Dy2Ti2O7 (pyrochlore, Fd-3m, 88 atoms per cell) by measurement -> volume of the unit cell 1030 Å³
FeSiO3 (Pbca, 80 atoms per cell, diffraction) by measurement -> volume of the unit cell 875.4 Å³